Simulation summary

hybrid DFT (HSE06) predicts that Cs2PdBi2 in Cmcm, orthorhombic has a theoretical band gap of 1.01 eV.

DFT (r2SCAN) gives Fe4ZnGe in C2/m, monoclinic a theoretical band gap of 0.00 eV.

DFT (r2SCAN) predicts that KMg2F5 in Immm has a theoretical band gap of 7.47 eV.

hybrid DFT (HSE06) gives D022 VNi3 (+1.6% strain along [001], no Poisson relaxation) a theoretical band gap of 0.00 eV.

DD-r2SCANH with spin-orbit coupling gives Li2Ca2Ge5O13 in P-1, triclinic a theoretical band gap of 7.27 eV.

HISS+SOC predicts that WMo15 in Pm-3m, cubic has a theoretical band gap of 0.00 eV.

HSE06+D3 gives SiS2-type beryllium bromide a theoretical band gap of 6.54 eV.

hybrid DFT (HSE06) predicts that RbNaPuO3 in P21/m, monoclinic has a theoretical band gap of 3.18 eV.

hybrid DFT (HSE06) predicts that Pb2(BO3)Br in P321, trigonal has a theoretical band gap of 4.28 eV. As measured, Pb2(BO3)Br (P321) has a band gap of 3.33 eV (UV absorption edge).

hybrid DFT (HSE06) gives Ba2Lu2O5 in P4/mmm, tetragonal a theoretical band gap of 3.43 eV.

DSH gives cubic perovskite YAlO3 in Pm-3m a theoretical band gap of 5.40 eV.

hybrid DFT (HSE06) gives CuC6O6S2F4·6H2O in P-1, triclinic a theoretical band gap of 4.16 eV.

TPSS gives NaLi2Rh3S6 in R-3, rhombohedral a theoretical band gap of 1.06 eV.

r2SCAN+U gives ferric titanate in C2/c, monoclinic a theoretical band gap of 2.49 eV. Measurements on Fe2TiO5 (Cmcm) find a band gap of 2.18 eV.

hybrid DFT (HSE06) predicts that C10H16MoN6 in P-1, triclinic has a theoretical band gap of 2.13 eV.

evGW0@r2SCAN gives PbHg4Se4Te in I-4m2, tetragonal (at the lattice parameters of CdHg4Se4Te) a theoretical band gap of 0.41 eV.

DFT-LDA gives CsYO2 in P63/mmc, hexagonal a theoretical band gap of 2.76 eV.

DFT (r2SCAN) gives HfV2N in Cmc21 (on the lattice of HfTi2N) a theoretical band gap of 0.00 eV.

hybrid DFT (HSE06) gives Rb2CdPuS4 in P2/m a theoretical band gap of 1.37 eV.

r2SCAN0 predicts that lead sulfide in P63mc, hexagonal has a theoretical band gap of 1.64 eV. Experimentally, PbS (phase not stated) has a band gap of 0.41 eV (bulk value).

hybrid DFT (HSE06) predicts that Cs2SnBr4Cl2 in C2/m, monoclinic has a theoretical band gap of 2.77 eV.

DFT (PBEsol) predicts that Yb2AgPtSb2 in P-4m2, tetragonal has a theoretical band gap of 0.00 eV.

optB88-vdW gives Cs2Hg6S7 in P42nm, tetragonal a theoretical band gap of 0.62 eV. In experiments on Cs2Hg6S7 (P42nm), the band gap is 1.63 eV (tetragonal).

hybrid DFT (HSE06) predicts that BaSnS3 in Cmcm, orthorhombic has a theoretical band gap of 0.92 eV.